amorphous La50Te50 oxide | DFT (r2SCAN) (remark: a learned potential made the glass) | static dielectric constant 17.558
monoclinic CeI₂Br in P2₁/m | r²SCAN+U | net magnetic moment 0.25 μB/atom
monoclinic NdSmO₂(O₂) in Cm | r²SCAN shifted to the HSE06 gap (remark: 4f levels left out) | onset of direct absorption at 1 per μm 5.60 eV | computed onset above band gap 0.28 eV | onset of direct absorption at 10 per μm 5.81 eV | direct absorption at 589 nm 0.00 per μm | efficiency of an ideal solar cell 0.5 μm thick by direct absorption 0.0 %
BaAl2(P2O7)2 in P-1, Cl on O's site, site 2i at 0.07 0.68 0.26 | DD-RSH-CAM (remark: further charges may be stable) | transition level above valence band (+1/-1) 6.16 eV | transition level below conduction band (+1/-1) 4.12 eV
Ba3CaFe2O9 in P63/mmc, at 600 K | r²SCAN+U | cubic forces at classical thermal displacements percent of harmonic 22 | four phonon percent of heat carrying phonons scattering 16 | tunnelling percent of conductivity 30
monoclinic Y₆GeAs₂Se₃ in C2/m | DFT (r2SCAN) | absorption of a small sphere in water (400 to 700 nm) 12 μm²/μm³ | absorption of a small sphere in water (700 to 1350 nm) 16 μm²/μm³
orthorhombic MgGaAl₆ in Amm2 | DFT (r2SCAN) | electrons per atom (filled shells, Ga 4s) 1.2 | band centre from the Fermi level (filled shells, Ga 4s) -5.98 eV | electrons per atom (filled shells, Ga 4p) 2.3 | band centre from the Fermi level (filled shells, Ga 4p) -4.03 eV | electrons per atom (filled shells, Al 3p) 2.1 | band centre from the Fermi level (filled shells, Al 3p) -4.31 eV
Mo(110) on ZrC(001) (rock salt structure) | r²SCAN+rVV10 | work of separation 3.46 J/m² | work of adhesion (at most twice the metal's surface energy) 3.46 J/m² | contact angle 88 degrees | spacing 1.69 Å
orthorhombic GeO in Pca2₁, atomically thin sheet, 1L nanosheet | rVV10 | cleavage energy 0.37 J/m2
monoclinic Mg₂C₃ in C2/m | DFT (r2SCAN) | volume 10.8 Å³/atom
tetragonal PtAg₈ in I4/mmm, Pd at the Ag position (Pd_Ag) (next to 10 Ag and 2 Pt), 1/24 substitution | PET-OMat-S (machine-learned potential) | substitution energy -0.21 eV
hexagonal Sc₂AsSe in P6₃/mmc | DFT (r2SCAN) | formation energy -1.77 eV/atom
orthorhombic LiBa₂Ge₃ in Fddd | DFT (r2SCAN) | energy above hull 0.0 meV/atom | cohesive energy 3.55 eV/atom | density 4.93 g/cm³
monoclinic La₄AsPTe₂ in P2/m | r²SCAN+rVV10 | states at the Fermi level 0.44 per eV per atom
trigonal BaPdTeO₆ in P312, Pd antisite on the Te site (Pd_Te), at the chemical potentials of the host's decomposition phases | r²SCAN with HSE06 band edges | formation energy with Fermi level at valence band top (charge -1) 4.96 eV | formation energy with Fermi level at valence band top (charge -2) 7.43 eV
V2CrPt9 in P4/mmm | r²SCAN with spin–orbit coupling | magnetic anisotropy constant -0.43 MJ/m³ | magnetic anisotropy energy -0.16 meV per magnetic atom | spin magnetisation 0.37 T
rock-salt CaO in Fm-3m, electrons | r²SCAN with spin–orbit coupling | Seebeck coefficient at 600 K (doping 1e+18 per cm³) -621 μV/K | Seebeck coefficient at 600 K (doping 1e+19 per cm³) -423 μV/K | Seebeck coefficient at 600 K (doping 1e+20 per cm³) -231 μV/K | Seebeck coefficient at 600 K (doping 1e+21 per cm³) -78 μV/K
orthorhombic AgHf₂TeO₈ in Cmmm | DFT (r2SCAN) | electrons per atom (filled shells, Ag 4d) 9.4 | band centre from the valence band top (filled shells, Ag 4d) -2.97 eV | electrons per atom (filled shells, Hf 5d) 1.7 | band centre from the valence band top (filled shells, Hf 5d) -4.21 eV | electrons per atom (filled shells, Te 5s) 0.7 | band centre from the valence band top (filled shells, Te 5s) -10.41 eV
Rb2Pu3O8(SeO3)2 in P-1 | r²SCAN+U | net magnetic moment 0.29 μB/atom
orthorhombic Y₂NiSe in Cmcm | DFT (r2SCAN) | states at the Fermi level per eV per atom of its element (Y 4d) 0.96 | states at the Fermi level per eV per atom of its element (Ni 3d) 0.51 | states at the Fermi level per eV per atom of its element (Se 4p) 0.084
P3N3Cl3F3 in Cmc21 | r²SCAN+rVV10 | computed band gap 5.89 eV
orthorhombic Mg₃Se₂S in Immm, evaluated at temperature T = 300 K | DFT (r2SCAN) | lattice thermal conductivity 5.8 W/(m K) | isotopically pure lattice thermal conductivity 5.9 W/(m K) | lattice thermal conductivity in 100 nm grains 3.1 W/(m K) | lattice thermal diffusivity 2.9 mm²/s | isochoric heat capacity 1.97 MJ/(m³ K) | heat capacity weighted anharmonic linewidth percent of frequency 3.0
hexagonal NpCl₃ in P6₃/m, +1.5% strain applied along the [0001] axis | DFT-PBEsol | volume 24.1 Å³/atom; vs expt.: unstrained NpCl3 (P63/m): volume = 25.36 Å³/atom (diffraction)
triclinic Li₂TiV₂O₆ in P-1 | r²SCAN+U shifted to the HSE06 gap | refractive index at 589 nm (at 31° from b) 1.97 | refractive index at 589 nm (at 18° from a) 2.27 | refractive index at 589 nm (at 54° from c) 2.52